hexagonal Mo3S8W (P-6m2, No. 187) (at a temperature of 600 K) was studied in r2SCAN+rVV10, where its median speed (heat carriers along the best direction) equals 2.9 km/s and its median lifetime (heat carriers along the best direction) equals 21 ps.
Within r2SCAN+U, mullite-type Mn2NdO5 is found to have an electron mass (along c) of 2.1 m_e, an electron mass (along a) of 25 m_e and an electron mass (along b) of 43 m_e.
Within r2SCAN, orthorhombic As2Co2Hf7 (Imm2, No. 44) is found to have a states at the Fermi level of 0.67 per eV per atom.
Within HSE06+SOC, monoclinic Ag2SSe2Te (Cc, No. 9) is found to have a undoped Seebeck coefficient (best conducting, 600 K) of 212 μV/K, a undoped Seebeck coefficient (best conducting, 900 K) of 136 μV/K, a undoped Seebeck coefficient (second, 600 K) of -352 μV/K, a undoped Seebeck coefficient (second, 900 K) of -138 μV/K and a undoped Seebeck coefficient (third, 900 K) of -17 μV/K.
Co4Ni5 (I4/m) was studied in r2SCAN, where its log moment slope with log volume equals 0.40 and its hydrostatic bulk modulus equals 217 GPa.
Within r2SCAN+rVV10, orthorhombic Ba2GdInSe5 (Cmc21, No. 36) is found to have an elastic constant (C11) of 88.8 GPa, an elastic constant (C12) of 23.6 GPa, an elastic constant (C13) of 32.5 GPa, an elastic constant (C22) of 53.8 GPa, an elastic constant (C23) of 27.8 GPa and an elastic constant (C33) of 60.2 GPa.
Within r2SCAN+rVV10, non-crystalline 45.5ZrO2–19.8Nb2O5–34.7HfO2 (mol%) (remark: a learned potential made the glass) is found to have a harmonic heat capacity (500 K) of 0.462 J/(g K) and a harmonic heat capacity (600 K) of 0.478 J/(g K).
Sr3NiIr2O9 (P-3m1) was studied in r2SCAN+U, where its shear modulus equals 78.3 GPa, its Young's modulus equals 203 GPa, its Poisson ratio equals 0.30, its density equals 7.66 g/cm³, its hydrostatic bulk modulus equals 168 GPa and its universal anisotropy index equals 0.04.
Within rVV10, 4H-tin disulfide (P63mc, No. 186) (applied [0001]–[1-100] shear of +1.8%) (remark: without LO-TO splitting) is found to have a highest zone-center phonon of 330 cm-1. As measured, unstrained SnS2 (P-3m1) has a highest zone-centre phonon of 339 cm⁻¹ (single crystal, room-temperature far-infrared reflectivity).
CaGa4As4 (P-3m1) was studied in r2SCAN+rVV10, where its formation energy equals -0.60 eV/atom.
rhombohedral Hg3K2NiO6 (R-3, No. 148) was studied in r2SCAN+U, where its magnetic moment equals 0.00 μB/atom.
Within r2SCAN, monoclinic PtTa5 (C2/m, No. 12) is found to have an elastic constant (C44) of 94.2 GPa, an elastic constant (C55) of 86.4 GPa, an elastic constant (C66) of 88.2 GPa, an elastic constant (C15) of -8.5 GPa, an elastic constant (C25) of -0.2 GPa and an elastic constant (C35) of 16.0 GPa.
the orthorhombic Ge2LaRh (001) surface (Cmcm, No. 63) (Ge2LaRh-terminated, with Ge2LaRh beneath) was studied in r2SCAN, where its work function equals 3.86 eV.
rhombohedral B2MgMn2O6 (R3, No. 146) was studied in HSE06, where its theoretical band gap equals 4.46 eV.
Within r2SCAN+U, CdUMoO6 (P42nm) is found to have a sizes of spin moments (with spin-orbit coupling, U) of 0.17 μB, a sizes of spin moments (with spin-orbit coupling, Mo) of 1.06 μB and a net spin moment (with spin-orbit coupling) of 1.98 μB per formula unit.
cubic InPdScZn (F-43m, No. 216) was studied in r2SCAN, where its formation energy equals -0.62 eV/atom.
CsTl2OsCl8 (P2/m) was studied in r2SCAN+rVV10, where its electron mass (along c) equals 1.6 m_e and its electron mass (normal to the bc plane) equals 22 m_e.
MnBSi (P21/m) was studied in r2SCAN, where its density of states within about 0.2 eV of the Fermi level equals 0.176 states/eV per atom.
Within PET-OMat-S (machine-learned potential), orthorhombic AuNaS (Cmcm, No. 63) is found to have a lowest optical phonon at the zone centre (negative if imaginary) of 37.74 cm⁻¹, a mean lattice thermal conductivity at 300 K of 1.119 W/(m K) and a mean lattice thermal conductivity at 300 K with a single isotope of each element of 1.122 W/(m K).
Within r2SCAN, cubic Al3GeNi4 (Im-3m, No. 229) (spin-orbit: if heavy) is found to have a resistivity at 300 K of a square wire 8 nm wide in r2SCAN, with any correction for spin-orbit coupling of 21.9 μΩ cm.
Within r2SCAN, La6NbO12 (R-3) is found to have a mean on site force constant (La) of 146 N/m, a mean on site force constant (Nb) of 273 N/m and a mean on site force constant (O) of 117 N/m.
Within PBEsol, tetragonal B4GaP4Sb (I-4, No. 82) is found to have an elastic constant C33 of 250.7 GPa, an elastic constant C44 of 133.8 GPa, a Poisson's ratio (Hill average) of 0.175, a Vickers hardness (empirical estimate) of 16.84 GPa, a longitudinal speed of sound in a polycrystal of 8.184 km/s and a transverse speed of sound in a polycrystal of 5.136 km/s.
Within r2SCAN, monoclinic Au2Sn5Sr5 (C2/m, No. 12) is found to have a lattice constant a of 16.73 Å, a lattice constant b of 4.938 Å and a lattice constant c of 11.06 Å.
Within r2SCAN+rVV10, Rh (110)/Ca2Ge (011) (remark: this method failed a lab check: work of separation) is found to have a work of separation of 2.83 J/m².
rhombohedral Bi2InTe4 (R-3m, No. 166) was studied in r2SCAN+rVV10, where its states at Fermi level with spin-orbit coupling equals 0.67 per eV per atom.
Within r2SCAN with HSE06 band edges, Eu on Ba's site in BaAl(BO3)F2 (P-62c) (remark: further charges may be stable) is found to have a zero phonon line (electron capture at charge +1) of 5.48 eV, a relaxation energy (electron capture at charge +1) of 1.07 eV, a mean phonon energy (electron capture at charge +1) of 58 meV, a lower bound on the Huang Rhys factor (electron capture at charge +1) of 18.4, a classical barrier to nonradiative capture (electron capture at charge +1) of 4.52 eV and an emission peak if radiative (electron capture at charge +1) of 4.41 eV.
Within r2SCAN, CaLa2RuO6 (P21/c) is found to have a hole mass (along b) of 3.8 m_e, a hole mass (at 9° from c) of 5.2 m_e and a hole mass (at 9° from the normal to the bc plane) of 17 m_e.
CuSe2 (010)/ZnO (11-20) was studied in r2SCAN+rVV10 (remark: this method failed a lab check: work of separation), where its work of separation equals 0.54 J/m².
Electrons in the conduction band of karrooite (magnesium dititanate) was studied in HSE06+SOC, where its Seebeck coefficient at 900 K (doping 1e+18 per cm³) equals -766 μV/K, its Seebeck coefficient at 900 K (doping 1e+19 per cm³) equals -568 μV/K, its Seebeck coefficient at 900 K (doping 1e+20 per cm³) equals -369 μV/K and its Seebeck coefficient at 900 K (doping 1e+21 per cm³) equals -173 μV/K.
Within r2SCAN, CuAuGa2Se4 (I-42m) is found to have a nearest neighbours (Cu–Se) of 2.40 Å, a nearest neighbours (Ga–Se) of 2.45 Å and a nearest neighbours (Au–Se) of 2.58 Å.
Within HSE06, a N dopant on an O site next to the Li interstitial in low quartz (silica) is found to have a binding energy (positive if they attract) (N_O(0) + Li_i(+1) → N_O–Li_i(+1)) of 0.14 eV and a binding energy (positive if they attract) (N_O(-1) + Li_i(+1) → N_O–Li_i(0)) of 1.57 eV.
hexagonal Al3Ge2MnSc3 (P-62m, No. 189) was studied in r2SCAN, where its states at the Fermi level per eV per atom of its element (Sc 3d) equals 0.63, its states at the Fermi level per eV per atom of its element (Mn 3d) equals 1.11, its states at the Fermi level per eV per atom of its element (Al 3p) equals 0.15, its states at the Fermi level per eV per atom of its element (Ge 4s) equals 0.011 and its states at the Fermi level per eV per atom of its element (Ge 4p) equals 0.20.